Simulation summary

* WPd7 (space group Fm-3m): EAM (force field) longitudinal acoustic velocity (polycrystalline average) 4.174 km s⁻¹, speed of sound (shear waves, polycrystal) 1.773 km s⁻¹, elastic-constant Debye temperature TD 240.8 K
* pyrite-type OsS2, (100) face, terminated by S over Os: r2SCAN E_surf 1.50 J/m2
* Zr4Co2In4Sn (space group P2/m): r2SCAN magnitude of the Co spin magnetic moment with spin-orbit coupling 1.22 Bohr magnetons
* BaZnMnF7 (space group P21/c): r2SCAN+U convex hull distance ΔE_hull 7 meV/atom, crystal density 4.89 g/cc
* MnHfSe3 (space group Ama2): r2SCAN+rVV10 Hf quadrupolar coupling magnitude 376 MHz, Hf NQR frequency ν_NQR (highest line) 80.3 MHz
* NaAs2S3 (space group Cm): r2SCAN+SOC valence-band spin splitting 1 meV, spin-splitting energy ΔE (CB) 5 meV, conduction-band spin-splitting coefficient α 0.15 eV Å
* In2AlAsSe3 (space group P2221): r2SCAN+rVV10 crystal density 4.93 g/cc, energy relative to competing phases 22 meV/atom, cohesive energy of the solid 3.57 eV per atom
* CsAgAsSe3 (space group C2/m): r2SCAN+rVV10 Vzz(As) -1.97 ×10²¹ V/m², asymmetry parameter of the electric field gradient at As 0.09, As quadrupolar coupling magnitude 14.8 MHz, As NQR frequency ν_NQR (highest line) 7.40 MHz
* NiCu (space group Pmma): r2SCAN 3d-projected local density of states at the Fermi level per eV per nickel atom 1.18, 3d-projected local density of states at the Fermi level per eV per copper atom 0.21
* Ca4Ti4GeSi3O20 (space group P1): r2SCAN modulus of elasticity in shear 67.9 GPa, modulus of elasticity in tension 173 GPa, lateral contraction ratio ν 0.28, crystal density 3.69 g/cc, bulk modulus (K) 124 GPa, A^U 1.6
* Tl2Ag2TiSe4 (space group C222): r2SCAN+rVV10 occupied Ti 3d band centre relative to the VBM -2.23 eV, Se 4p electron count per atom (filled states) 4.6, occupied Se 4p band centre relative to the VBM -2.53 eV
* SrThF6 (space group Fm-3m): HSE06 (remark: doubtful) hole effective mass (harmonic mean over directions) 1.790 m₀
* TiRhPd (space group P6_3/mmc): r2SCAN Vzz(Ti) 2.89 ×10²¹ V/m², asymmetry parameter of the electric field gradient at Ti 0.00, Ti quadrupolar coupling magnitude 17.3 MHz, Ti NQR frequency ν_NQR (highest line) 3.70 MHz, Vzz(Rh) 7.39 ×10²¹ V/m², asymmetry parameter of the electric field gradient at Rh 0.00
* Ba2LaNbO6 (space group C2/m), +1% uniaxial strain along [010]: PBEsol cell volume per atom 15.9 A^3/atom [lab value: unstrained Ba2LaNbO6 (C2/m): volume = 16.10 Å³/atom (diffraction)]
* Mg4PdAg5 (space group C2/m): r2SCAN interband imaginary permittivity ε″ at 0.5 eV 72, interband imaginary permittivity ε″ at 0.75 eV 27, interband imaginary permittivity ε″ at 1 eV 13, interband imaginary permittivity ε″ at 1.25 eV 6.2, interband imaginary permittivity ε″ at 1.5 eV 3.7, interband imaginary permittivity ε″ at 2 eV 3.5
* PdPtFeTe6 (space group P312): HSEsol calculated E_gap 0.00 eV